{"compound": "ordered Zr1.5Ti0.5N", "space_group": "Amm2, orthorhombic", "method": "GGA-PBEsol", "longitudinal speed of sound in a polycrystal [km/s]": 7.107, "transverse speed of sound in a polycrystal [km/s]": 3.977, "elastic Debye temperature [K]": 536.9}
{"compound": "InAgTe2", "space_group": "R3m, rhombohedral", "experiment": "InAgTe2 (I-42d): longitudinal speed of sound 3.125 km/s (polycrystal, 295 K, ultrasonic pulse-echo), transverse speed of sound 1.504 km/s (polycrystal, 295 K, ultrasonic pulse-echo), Debye temperature 155.9 K (extrapolated to 0 K)", "method": "GGA-PBEsol", "longitudinal speed of sound in a polycrystal [km/s]": 3.077, "transverse speed of sound in a polycrystal [km/s]": 1.327, "elastic Debye temperature [K]": 139.0}
{"compound": "Zr3GeO8", "space_group": "P-43m, cubic", "method": "PET-OMat-S+D3(BJ) (machine-learned potential)", "longitudinal speed of sound in a polycrystal [km/s]": 7.598, "transverse speed of sound in a polycrystal [km/s]": 3.941, "elastic Debye temperature [K]": 592.5}
{"compound": "ZnSc3", "space_group": "Pm-3m, cubic", "method": "MACE-MPA-0 (machine-learned potential)", "longitudinal speed of sound in a polycrystal [km/s]": 5.021, "transverse speed of sound in a polycrystal [km/s]": 2.821, "elastic Debye temperature [K]": 336.8}
{"compound": "B2 AgSc", "method": "PET-OMAD-S (machine-learned potential)", "longitudinal speed of sound in a polycrystal [km/s]": 4.421, "transverse speed of sound in a polycrystal [km/s]": 2.213, "elastic Debye temperature [K]": 275.4}